DFT results

With HSE06 hybrid DFT, we obtain for N_i migration in TiO2 (rutile, triply positive) (remark: this method missed its lab check) a migration energy barrier for 3D percolation of 1.23 eV.
Calculations on BaY2O4 in Pnma with r2SCAN meta-GGA yield an atomic volume of 15.6 Å^3/atom.
With DFT (PBEsol), we obtain for LaSnBi in Cmcm a formation energy of -0.78 eV/atom.
Calculations on SrZn(AsO4)(OH) in P2_12_12_1 with r2SCAN meta-GGA yield a highest linear electro-optical (Pockels) coefficient of 0.34 pm/V, a largest EO figure of merit n³r of 1.95 pm/V and a highest n³r normalized by the relative permittivity in the field direction of 0.21 pm/V.
With HSE06 hybrid DFT, we obtain for electrons in TbH3 in P-3c1 a maximum PF/τ at 300 K of 2.7 ×10¹⁰ W/(m K² s), a maximum PF/τ at 600 K of 7.5 ×10¹⁰ W/(m K² s) and a maximum PF/τ at 900 K of 14 ×10¹⁰ W/(m K² s).
Calculations on Ta6FeGa in Pm-3 with r2SCAN meta-GGA yield a bulk modulus B_0 of 192 GPa.
Calculations on Cs3YTh2S6 in C2/m with r2SCAN+rVV10 yield an average Bader volume of Cs of 35.4 Å³, an average Bader volume of Y of 15.5 Å³, an average Bader volume of Th of 22.4 Å³ and an average Bader volume of S of 31.3 Å³.
Calculations on Sr2CoZnO2Se2 in P3m1 with DFT (PBEsol) (remark: not the ground state) yield a lowest optical phonon frequency at Γ (imaginary shown as negative) of 57.69 cm⁻¹.
With HSE12s, we obtain for La4AlSbSeS in P-1 a calculated energy band gap of 0.00 eV.
With r2SCAN meta-GGA, we obtain for SrLaGa3O7 in Cmm2 (temperature: 300 K) a Λ_median of heat-carrying phonons of 5.6 nm, a median group velocity of heat-carrying phonons of 2.6 km/s and a median τ of heat-carrying phonons of 2.1 ps.
Calculations on NaTlFe2I8 in C2/m with r2SCAN+U+rVV10 yield a CBM effective mass of 20.00 m0.
With r2SCAN meta-GGA, we obtain for glaserite-type Tl2MoO4 in P-3m1 an atomic volume of 19.8 Å^3/atom. In experiments on Tl2MoO4 (P-3m1), the volume is 19.68 Å³/atom (350 K, diffraction).
Calculations on Tl2UO2Cl4 in C2/m with r2SCAN+rVV10 yield an average Bader charge of Tl of 0.80 e, an average Bader charge of U of 2.87 e, an average Bader charge of O of -0.92 e and an average Bader charge of Cl of -0.65 e.
Calculations on a GdAl(010) slab in Pbcm (outermost layer Gd, subsurface Al) with r2SCAN meta-GGA yield a work function Φ of 3.01 eV.
Calculations on CoPt2 in P-3m1 with r2SCAN meta-GGA yield an ε_2 at 0.5 eV excluding the intraband (Drude) term of 82, an ε_2 at 0.75 eV excluding the intraband (Drude) term of 75, an ε_2 at 1 eV excluding the intraband (Drude) term of 48, an ε_2 at 1.25 eV excluding the intraband (Drude) term of 35, an ε_2 at 1.5 eV excluding the intraband (Drude) term of 31 and an ε_2 at 2 eV excluding the intraband (Drude) term of 24.
Calculations on Rb2ThF6 in P-62m with r2SCAN meta-GGA yield an energy above the convex hull of 0.0 meV/atom, a cohesive energy (E_coh) of 5.29 eV/atom, a calculated density of 5.50 g/cm3 and a formation energy per atom including spin-orbit coupling of -3.877 eV/atom.
With r2SCAN+U+rVV10 shifted to the HSE06 gap, we obtain for Bi2FeO(SeO3)2Cl3 in P21/m an optical absorption edge at 1 μm⁻¹ (direct transitions only) of 3.12 eV, a calculated excess of the optical onset over the energy gap of 0.04 eV, an optical absorption edge at 10 μm⁻¹ (direct transitions only) of 4.02 eV, a direct absorption coefficient at 589 nm of 0.00 per μm and a maximum theoretical PV efficiency for a 0.5-micrometer-thick absorber (direct absorption only) of 3.2 %.
Calculations on NdRhIn in P-62m with r2SCAN meta-GGA yield an atomic volume of 22.4 Å^3/atom.
Calculations on ZnHfMoO6 in P-1 with r2SCAN meta-GGA yield an atomic volume of 11.4 Å^3/atom.
Calculations on HfAg2 in P6/mmm (at the lattice parameters of HfCu2) with DFT-LDA yield a DOS within ~0.2 eV of E_F of 0.458 states/eV per atom and an average v_F of 5.939 10⁵ m/s.
With r2SCAN meta-GGA, we obtain for Ge5Sb3 in Pm-3m a formation energy of 0.28 eV/atom.
With HISS, we obtain for Nb11W in Immm (P = 20 GPa) a DOS within ~0.4 eV of E_F of 0.919 states/eV per atom.
Calculations on YNi2SbO6 in R3 (temperature: 300 K) with r2SCAN+U yield a κ_L of 9.0 W/m-K, an isotopically pure lattice thermal conductivity of 9.0 W/m-K, a lattice thermal conductivity κ_L for 100 nm grains of 5.0 W/m-K, a phonon thermal diffusivity D_ph of 3.2 mm²/s, a heat capacity at constant volume (C_v) of 2.77 MJ/(m³ K) and a heat-capacity-weighted anharmonic linewidth-to-frequency ratio in percent of 1.6.
Calculations on Ti2IrAl5 in C2/m with HSE03 yield a DOS within ~0.2 eV of E_F of 0.378 states/eV per atom.